| compound | symmetry | system | experiment | method | remark | result |
|---|---|---|---|---|---|---|
| BO3Rh | R-3c | - | - | PBE0 | without LO-TO splitting | top optical phonon 1320 cm-1 |
| Ca2Pd3Sn2 | C2/m | - | - | DFT (r2SCAN) | - | mean Bader charge (Ca) 1.39 e; mean Bader charge (Pd) -0.86 e; mean Bader charge (Sn) -0.09 e |
| ErGa5Ni | P4/mmm | - | - | DFT-PBEsol | - | density 8.264 g/cm³; mean distance to the nearest neighbour 2.584 Å; lattice constant a 4.167 Å; lattice constant c 6.648 Å; mean distance from the Er site to its 14 nearest neighbours 2.976 Å |
| La3Te4 | I-43d | - | volume 31.88 Å³/atom (diffraction) | LAK | - | volume 35 Å³/atom |
| cubic HoTe(100) covered by MoSi2-type TaNi2(001) | - | - | - | r2SCAN+rVV10 | - | work of separation 2.24 J/m²; shortest distance across 2.64 Å; contact potential 1.81 eV |
| alpha-ClCs | Pm-3m | at 300 kelvin | - | r2SCAN+rVV10 | - | median free path (heat carriers) 15 nm; median speed (heat carriers) 1.6 km/s; median lifetime (heat carriers) 8.5 ps |
| AgCa2Sb | Fm-3m | - | - | r2SCAN+rVV10 | - | nearest neighbours (Ca–Ag) 3.24 Å; nearest neighbours (Ca–Sb) 3.24 Å |
| Br4GdLi | I41/a | - | - | hybrid DFT (HSE06) | - | calculated least direct gap 4.67 eV |
| Pnma SnS(100) on F-43m ScPdSb(110) | - | - | - | r2SCAN+rVV10 | - | work of separation 0.99 J/m²; shortest distance across 2.63 Å; interface dipole -0.26 eV |
| AuRhS2 | P2/c | - | - | r2SCAN + spin-orbit coupling | - | r2SCAN gap with the coupling 0.37 eV |
| As4FeLa4O4Ru3 | P-42m | - | - | DFT (r2SCAN) | - | elastic constant (C11) 214 GPa; elastic constant (C12) 58.5 GPa; elastic constant (C13) 68.3 GPa; elastic constant (C33) 117 GPa; elastic constant (C44) 44.1 GPa; elastic constant (C66) 62.2 GPa |
| O6Ra3Tm2 | I4/mmm | - | - | hybrid DFT (HSE06) | 4f levels left out | calculated band gap 3.7 eV |
| B3Co6GeHf3Si2 | Fmm2 | -1.5% (001) biaxial strain | - | DFT-PBEsol | - | density of states within about 0.4 eV of the Fermi level 0.523 states/eV per atom; energy relative to the unstrained cell 6.712 meV/atom; mean in-plane stress, positive in tension -6.319 GPa |
| CaPb2SnTe4 | P2/m | - | - | DD-r2SCANH | - | calculated band gap 0.9 eV |
| AsC2Nb4P | P-6m2 | - | - | DFT (r2SCAN) | - | electrons per atom (filled shells, Nb 4d) 4.1; band centre from the Fermi level (filled shells, Nb 4d) -3.84 eV; electrons per atom (filled shells, C 2p) 3.2; band centre from the Fermi level (filled shells, C 2p) -4.75 eV; electrons per atom (filled shells, As 4s) 1.5; band centre from the Fermi level (filled shells, As 4s) -12.00 eV |
| Ga4GeO4 | Cmc21 | - | - | hybrid DFT (HSE06) | - | calculated band gap 2.8 eV |
| AuCu4 | Immm | V_Cu^0 center (next to 1 Au and 11 Cu), periodic cell with 35 atoms | - | optB88-vdW | - | density of states within about 0.4 eV of the Fermi level 0.296 states/eV per atom |
| AsCuSbSn | R3m | - | - | SevenNet-l3i5 (machine-learned potential) | without LO-TO splitting | top optical phonon 211 cm-1 |
| BeSiTe4Tl2 | I-42m | - | - | r2SCAN+rVV10 | - | distance to the next valence band 0.18 eV |
| BaO6V2 | P21/c | - | - | DFT (r2SCAN) | has imaginary modes | most imaginary phonon frequency -27 cm-1; highest phonon frequency 989 cm-1; highest longitudinal phonon frequency at gamma 989 cm-1 |
| Zr2CuAl4 | Cmcm | - | - | DFT (r2SCAN) | - | elastic constant (C11) 215 GPa; elastic constant (C12) 60.5 GPa; elastic constant (C13) 92.6 GPa; elastic constant (C22) 219 GPa; elastic constant (C23) 68.6 GPa; elastic constant (C33) 202 GPa |
| Na1.5Li1.5FeF6 fluoride garnet | - | - | - | r2SCAN+U | - | mean Bader charge (Na) 0.91 e; mean Bader charge (Li) 0.91 e; mean Bader charge (Fe) 2.14 e; mean Bader charge (F) -0.81 e |
| Cu3S4Sb | P-43m | under uniaxial strain of +2.4% in the [111] direction | - | DFT-PBEsol | - | density of states within about 0.2 eV of the Fermi level 0.308 states/eV per atom; energy relative to the unstrained cell 2.951 meV/atom; uniaxial stress, positive in tension 2.104 GPa |
| KCeCu2F8 | I422 | - | - | hybrid DFT (HSE06) | - | calculated band gap 1.9 eV |
| CuP3Si2 | Imm2 | - | - | HSE06 + spin-orbit coupling | - | undoped Seebeck coefficient (300 K) -83 μV/K; undoped Seebeck coefficient (600 K) -49 μV/K; undoped Seebeck coefficient (900 K) -49 μV/K |
| La3O6Y | Ia-3 | - | - | hybrid DFT (HSE06) | - | calculated band gap 4.5 eV |
| AuPdZr2 | Pmc21 | - | - | DFT (r2SCAN) | - | hydrostatic bulk modulus 139 GPa |
| C12H16N3O2 | C2/c | - | - | r2SCAN+rVV10 | - | hole mass (at 12° from a) 25 m_e; hole mass (along b) 31 m_e; hole mass (at 12° from the normal to the ab plane) 44 m_e |
| CsTl4Cl5 | Immm | - | - | r2SCAN+rVV10 | - | calculated least direct gap 3.05 eV; calculated band gap with spin-orbit coupling 2.76 eV |
| MoPtZr2 | Fm-3m | - | - | hybrid DFT (HSE06) | - | energy of formation -0.6 eV/atom |
| Au3Ba2GaSb4 | P-4m2 | - | - | r2SCAN+rVV10 | - | nearest neighbours (Au–Sb) 2.71 Å; nearest neighbours (Ga–Sb) 2.83 Å; nearest neighbours (Ba–Au) 3.64 Å |
| MgLa2ZrO6 | C2/m | - | - | HSE06+BSE | doubtful | binding energy of the lowest direct exciton 0.625 eV; energy of the lowest bright exciton 5.284 eV; refractive index at 589 nm with excitons 2.187 |